DFT results

| Compound | Symmetry | lab value | Method | Cell volume per atom [Å^3/atom] |
|---|---|---|---|---|
| Ag3Bi | P63/mmc | - | r2SCAN meta-GGA | 20.5 |
| intermetallic Ni2Al | I4/mmm | - | SOGGA11 | 12.4 |
| intermetallic TiCuSn | I4/mmm | - | r2SCAN meta-GGA | 17.2 |
| intermetallic ScIrGa2 | P2_1/m | - | r2SCAN meta-GGA | 16.7 |
| chromium silicide (Cr2Si) | I4/mmm | - | r2SCAN meta-GGA | 11.7 |
| Cs4Ce3YSe8 | R-3m | - | r²SCAN+rVV10 | 34.2 |
| intermetallic V3Mo2Cr | Cmmm | - | r2SCAN meta-GGA | 13.8 |
| ZrS2I2 | C2/m | - | MACE-MPA-0+D3(BJ) (machine-learned potential) | 30.0 |
| cesium lithium protactinium selenide (Cs2Li2PaSe4) | C2/m | - | r²SCAN+rVV10 | 29.4 |
| cesium yttrium vanadium sulfide (CsYVS4) | P2_1/m | - | r²SCAN+rVV10 | 27.4 |
| B6As | Cmce | - | r²SCAN+rVV10 | 9.7 |
| Ag5Au3S4 | P1 | - | r2SCAN meta-GGA | 21.0 |
| gallium sulfide (Ga2S3) | R-3m | Ga2S3 (Cc): volume 21.34 Å³/atom (294 K, diffraction) | HSE06+D3 | 18.1 |
| Fe | R-3m | Fe (Im-3m): volume 11.70 Å³/atom (8 K, diffraction) | EAM (force field) | 11.9 |
| Tl2HfBr2I4 | C2/m | - | DFT (PBEsol) | 36.0 |
| Ga4TeSeS2 | R3m | - | HSE06+D3(BJ) | 23.5 |